{"formula": "ZnGa2Se4", "sg": "P-42m", "xc": "PBEsol", "remark": "without LO-TO splitting", "ω_max(Γ) [1/cm]": 268, "measured": "ZnGa2Se4 (alloy, I-42m): highest zone-centre phonon 260.4 cm⁻¹ (room-temperature Raman)"}
{"formula": "CsNa2LiH4", "sg": "Cmcm", "xc": "r2SCAN", "minimum Li–H interatomic distance [Å]": 1.87, "minimum Na–H interatomic distance [Å]": 2.36, "minimum Cs–H interatomic distance [Å]": 3.07}